Simulation summary

LiCoO₂ (lithium cobaltate) in Pna2₁ / r2SCAN+U / formation energy -1.55 eV per atom [experiment: LiCoO2 (R-3m): formation enthalpy = -679.6 kJ/mol, or -1.761 eV/atom (powder, 300 K)]
Zr₂MoPt in Fm3̄m / r2SCAN+rVV10+SOC / formation energy -0.60 eV per atom